PET-OMAD-S+D3(BJ) (machine-learned potential) run on 3R-WS2 in R3m, sheet, 1 layer finished: cleavage energy E_cl = 0.92 J/m^2
r²SCAN+U run on triclinic Na₂VIO₇ in P1̄, No. 2 finished: calculated smallest valence-to-conduction band separation at the same k-point = 2.94 eV
PBE-D4 run on GME-SiO₂ (250 K, 1 bar), 10% CF₄ in N₂, desorption at 0.02 bar finished: swing capacity = 0.312 mmol/g
LDA run on orthorhombic TaRe in Cmmm, No. 65, (100) facet, 9.4 Å thick layer finished: mean nearest-neighbour (NN) spacing = 2.606 Å, film thickness (nucleus to nucleus) = 7.810 Å, shortest nearest-neighbor distance = 2.548 Å
GGA-PBEsol run on cubic Mg₂PdZn in Fm3̄m, No. 225 finished: enthalpy of formation = -0.40 eV per atom
r²SCAN run on monoclinic Co₂Mn₂O₃S in C2, No. 5 finished: maximum local moment m_max = 3.79 Bohr magnetons, saturation magnetization = 0.43 T, energy of the lowest non-ferromagnetic order relative to the ferromagnetic state = -257 meV per magnetic atom
PBE0 run on alpha-aluminum hydride, -1% biaxial strain parallel to (101̄0) finished: calculated minimum vertical band gap = 4.764 eV [experiment: unstrained AlH3 (R-3c): optical gap 3.72 eV (powder, UV-vis diffuse reflectance absorption edge)]
r²SCAN+rVV10 run on orthorhombic KBeH₃ in Pnma, No. 62 finished: mass density = 1.32 g/cm^3, cohesion energy = 2.68 eV per atom